Calculated properties

Experimentally, Zn2BiVO6 (P-1) has a band gap of 2.4 eV (powder, diffuse reflectance). Calculations on Zn2BiVO6 (P-1) with HISS yield a calculated largest gap near E_F of 4.846 eV and a calculated energy separation between the highest filled and lowest empty states of 4.846 eV.